First-principles data

formula & symmetry & case & theory & remark & result & observed \\
\hline
Al3Rh & #223 & - & DFT-PBEsol & - & lowest zone-center optical phonon frequency (negative if imaginary) 124.5 cm-1; total EPC strength λ 0.136; average distance an electron travels between collisions at room temperature 19.34 nm & - \\
HfSc2Au2Ba6O10 & #139 & - & DFT (r2SCAN) & - & magnetization M 0.00 μB/atom & - \\
InZnCu & #216 & lattice fixed to that of PtZnIn & DFT-PBEsol & - & near-Fermi-level density of states (DOS, window half-width ≈ 0.2 eV) 0.352 states/eV per atom; average vF 12.17 10⁵ m/s; orientationally averaged unscreened plasma frequency 8.544 eV; product of resistivity and electron mean free path, averaged over directions 8.471 10⁻¹⁶ Ω m² & - \\
Mo6Co7 & R-3m & +1.6% uniaxial strain along [0001] & DFT-PBEsol & - & V/N 12.4 Å3/atom & unstrained Mo6Co7 (R-3m): volume = 12.90 Å³/atom (diffraction) \\
Pt2Ti2GeSi & #160 & - & DFT-PBEsol & - & lowest zone-center optical phonon frequency (negative if imaginary) 89.96 cm-1 & - \\
Pt7Mn3 & #65 & - & DFT (r2SCAN) & - & bulk modulus K 213 GPa & - \\
Cu4CaGe2 & #166 & - & DFT (r2SCAN) & - & modulus of rigidity 38.4 GPa; elastic modulus 101 GPa; Poisson ratio (ν) 0.31; mass density 6.52 g cm⁻³; modulus of hydrostatic compression 85.7 GPa; elastic anisotropy index Aᵁ 2.5 & - \\
Zr2Ni12Si7 & P-3 & Sb substituting for Si (6-fold site), 1 in 14 & DFT (LDA) & doubtful: it includes the strain energy of another functional's geometry & substitution energy E_sub 1.34 eV & - \\
CdZnRb2As2 & #115 & - & DFT-PBEsol & - & calculated bandgap energy 0.00 eV & - \\
RuTiAs & #189 & - & DFT (r2SCAN) & - & V/N 14.9 Å3/atom & - \\
NiIr4 & #71 & - & hybrid DFT (HSE06) & - & heat of formation 0.06 eV/atom & - \\
F-43m GaP (111)B covered by Fm-3m Au (111) & - & - & r2SCAN+rVV10 with HSE06 band edges & this method failed a lab check: a barrier's change between two metals on one substrate & n-SBH 1.41 eV; p-SBH 0.800 eV & Au on GaP: Schottky barrier for electrons = 1.28 eV (298 K, chemically prepared surface, photoresponse), Schottky barrier for holes = 0.94 eV (interface Fermi level relative to valence-band maximum) \\
MnZnCu2S4 & #121 & - & DFT (r2SCAN) & - & stiffness coefficient c11 90.8 GPa; stiffness coefficient c12 70.5 GPa; stiffness coefficient c13 66.8 GPa; stiffness coefficient c33 92.8 GPa; stiffness coefficient c44 31.6 GPa; stiffness coefficient c66 33.2 GPa & - \\
Ga10NiLa2 & #139 & - & OFR2 & - & near-Fermi-level density of states (DOS, window half-width ≈ 0.4 eV) 0.269 states/eV per atom & - \\
P-4m2 HgCdTe2 (001) [zincblende (100)] covered by Fm-3m NdS (100) & - & - & r2SCAN+rVV10 & this method failed a lab check: work of separation & work of separation W_sep 0.89 J/m^2 & - \\
PtTe/single-layer SnO junction & - & - & r2SCAN+rVV10 & - & unrelaxed work of separation W_sep 0.288 J/m^2; interfacial spacing 3.477 Å; contact work function 4.778 eV; E_vac(with sheet) − E_vac(without sheet) -0.245 eV & - \\
ZnAl2Se3S & P1 & - & DFT (r2SCAN) & - & Zn 3d electron count per atom (filled states) 10; Zn 3d-band center vs. VBM (occupied states) -6.15 eV; Al 3p electron count per atom (filled states) 1.6; Se 4p electron count per atom (filled states) 4.7; Se 4p-band center vs. VBM (occupied states) -2.06 eV; S 3p electron count per atom (filled states) 4.9 & - \\
BiPt4Pd2 & #12 & - & DFT (r2SCAN) & - & Pd-4d N(EF) per eV per Pd atom 0.52; Pt-5d N(EF) per eV per Pt atom 0.90; Bi-6s N(EF) per eV per Bi atom 0.20; Bi-6p N(EF) per eV per Bi atom 0.35 & - \\
AlCoBeO4 & #91 & - & r2SCAN, quasi-harmonic to first order & - & mean linear thermal expansion coefficient at room temperature from r2SCAN 5.5 ppm/K; mean αL (r²SCAN, 300–1000 K) 7.9 ppm/K; average Grüneisen parameter at room temperature (r2SCAN) 1.20; r2SCAN thermal pressure coefficient at room temperature 3.78 MPa/K & - \\
Y3LaB24 & #47 & - & DFT (r2SCAN) & - & Fermi-level density of states 0.12 per eV per atom & - \\
Ho3PrS6 & #11 & Zr incorporated on the Pr sublattice (Zr_Pr), at the allowed chemical potentials that minimize its formation energy & r2SCAN with HSE06 band edges & further charges may be stable & ΔHf (EF = E_VBM + Eg/2) 0.42 eV & - \\
ordered Ta0.75Nb0.25Zn2 & #156 & - & DFT (r2SCAN) & - & V/N 14.6 Å3/atom & - \\
Mo3V6Ti & #11 & - & DFT (r2SCAN) & - & calculated bandgap energy 0.00 eV & - \\
Mn3Cr3B8 & #25 & - & DFT (r2SCAN) & - & B–B nearest-neighbor distance 1.71 Å; shortest Cr–B distance 2.13 Å; shortest Mn–B distance 2.14 Å & - \\
In3SeS3 & #160 & - & r2SCAN+rVV10 & - & ΔR between polarizations at 555 nm 4 points & - \\
In3PdBa3 & #12 & - & DFT (r2SCAN) & - & Ba-5d N(EF) per eV per Ba atom 0.62; Pd-4d N(EF) per eV per Pd atom 0.24; In-5s N(EF) per eV per In atom 0.042; In-5p N(EF) per eV per In atom 0.87 & - \\
Cu2PdSiSe4 & I-42m & - & DFT (r2SCAN) & - & stiffness coefficient c11 97.8 GPa; stiffness coefficient c12 73.2 GPa; stiffness coefficient c13 62.4 GPa; stiffness coefficient c33 85.9 GPa; stiffness coefficient c44 18.3 GPa; stiffness coefficient c66 28.7 GPa & - \\
BiSnBa2P & #11 & - & r2SCAN+rVV10 & - & ε2^inter(0.5 eV) 1.4; ε2^inter(0.75 eV) 3.9; ε2^inter(1 eV) 5.2; ε2^inter(1.25 eV) 6.2; ε2^inter(1.5 eV) 7.3; ε2^inter(2 eV) 9.8 & - \\
HfNiRhIr & Pmmm & - & DFT (r2SCAN) & - & lightness (L*) 76; CIELAB a* 0.00; CIELAB b* -8; C* (CIELAB color) 8 & - \\
F-43m AlSb (110)/F-43m ScPdSb (110) junction, fit 2 & - & - & r2SCAN+rVV10 with HSE06 band edges & - & valence band lineup (AlSb measured from ScPdSb) -0.917 eV; conduction band lineup (AlSb measured from ScPdSb) 0.237 eV & - \\
Bi2SbTe & R-3m & - & r2SCAN+rVV10 & - & reflectance at a wavelength of 450 nm 90 %; reflectance at a wavelength of 550 nm 89 %; reflectance at a wavelength of 633 nm 88 %; reflectance at a wavelength of 650 nm 88 % & - \\
PbTiO3 & C2/c & Ti on Pb's site & hybrid DFT (HSE06) & further charges may be stable & (+1/+2) CTL above the VBM 2.91 eV; (+1/+2) CTL below the CBM 0.94 eV; (-1/+1) CTL above the VBM 3.33 eV; (-1/+1) CTL below the CBM 0.52 eV & - \\